Compound & Space group & Case & Method & V/N [Å³/atom] & experiment \\
\hline
intermetallic Zr$_{3}$TiRh$_{4}$ & P4/mmm & - & r2SCAN & 16.8 & - \\
ZnCd$_{3}$STe$_{3}$ & P3m1 & - & N12 & 30.7 & - \\
Zn$_{3}$S$_{2}$Te & P3m1 & -0.5% biaxial strain in the (0001) plane & PET-MAD-S 1.6 (machine-learned potential) & 22.3 & - \\
Ni2Pd & Immm & - & r2SCAN & 12.2 & - \\
BaCaF4 & I41/amd & - & r2SCANh & 16.4 & - \\
intermetallic Ag$_{3}$Zn & Pm-3m & - & r2SCAN & 16.5 & - \\
Cs$_{2}$Rb$_{3}$KTa$_{2}$O$_{8}$ & R3 & - & PBE0 & 24.3 & - \\
intermetallic Fe$_{2}$Ni$_{6}$Au & C2/m & - & r2SCAN & 11.6 & - \\
La$_{2}$PSb & P4/mmm & - & LDA+U & 29.7 & - \\
RbScSeS & Pm & 3 + 3 superlattice & r2SCAN & 26.0 & - \\
cadmium lead phosphide CdPbP$_{2}$ & I-42d & - & r2SCAN & 27.1 & - \\
cesium cerium tin selenide Cs$_{2}$Ce$_{2}$SnSe$_{6}$ & C2/m & - & r2SCAN+rVV10 & 35.9 & - \\
barium strontium silver germanide BaSrAgGe$_{3}$ & Fmmm & - & r2SCAN & 26.7 & - \\
SrHOCl & C2/m & - & optB88-vdW & 18.6 & - \\
intermetallic Ba$_{2}$CuGa$_{3}$ & Pmm2 & - & r2SCAN & 27.8 & - \\
CsPdC2N2Br & I4/mmm & at 2 GPa & PET-OMAD-S (machine-learned potential) & 21.9 & - \\
gallium aluminum telluride GaAlTe$_{3}$ & Cmc2$_{1}$ & - & rVV10 & 30.4 & - \\
intermetallic CdAl$_{8}$ & I4/mmm & - & SG4 & 16.8 & - \\
intermetallic Ta$_{2}$WNb$_{3}$ & Amm2 & - & r2SCAN & 17.6 & - \\
Co2Pd3Ni3 & Pm & - & HSE06 & 13.4 & - \\
intermetallic V$_{5}$FeNi$_{2}$ & P-4m2 & - & r2SCAN & 12.3 & - \\
C$_{16}$H$_{22}$N$_{2}$O$_{4}$S & P1 & - & r2SCAN+rVV10 & 9.1 & volume = 9.77 Å³/atom (173 K, diffraction) \\
RuRh5Pt6 & Immm & - & r2SCAN & 14.5 & - \\
copper tin silicide Cu$_{5}$SnSi & P4/mmm & -1% uniaxial strain along [110] & PBEsol & 13.7 & - \\